{"compound": "SnSb2Te4", "system": "2D form, uniaxial strain ε_yy = +3%, y in-plane and ⊥ shortest lattice vector", "method": "PBE0@PBE", "theoretical bandgap energy [eV]": 1.15}
{"compound": "hexagonal close-packed ruthenium", "system": "at p = 1.5 GPa", "method": "GFN1-xTB (tight binding)", "remark": "without LO-TO splitting", "highest optical phonon frequency at Γ [cm^-1]": 207}
{"compound": "orthorhombic LuGaSn", "space_group": "No. 74", "method": "WC", "theoretical bandgap energy [eV]": 0.00}
{"compound": "orthorhombic TiVCl6", "space_group": "No. 43", "method": "GGA-PBE", "net magnetization [μB/atom]": 0.38}
{"compound": "cubic Nb3Rh", "space_group": "No. 223", "method": "r²SCAN+rVV10", "cell volume per atom [Å³/atom]": 16.9, "experiment": "volume = 16.73 Å³/atom (diffraction)"}
{"compound": "hexagonal TaW2N3", "space_group": "No. 189", "method": "WC", "theoretical bandgap energy [eV]": 0.00}
{"compound": "monoclinic Mg4CdNiO6", "space_group": "No. 10", "method": "mBJ", "maximum site-projected spin moment [μB]": 1.780}
{"compound": "ZrSnO3", "space_group": "R3m", "method": "r²SCAN", "optical dielectric constant calculated with r2SCAN": 5.33}
{"compound": "trigonal Ca3SiSe", "space_group": "No. 156", "method": "DFT-LDA", "cell volume per atom [Å³/atom]": 27.0}
{"compound": "Hg(IO3)2", "space_group": "P21", "method": "r²SCAN, of the electrons alone, at long wavelengths", "refraction index": 2.071, "refractive index anisotropy (Δn)": 0.322}
{"compound": "trigonal AlBNP", "space_group": "No. 156", "system": "under uniaxial strain of +1% in the [11-20] direction, other dimensions fixed", "method": "PET-OMat-S (machine-learned potential)", "strain energy [meV atom⁻¹]": 1.068, "uniaxial stress (tension positive) [GPa]": 3.078}
{"compound": "Li2AuF5", "space_group": "P21/c", "method": "r²SCAN", "E_f [eV/atom]": -2.14}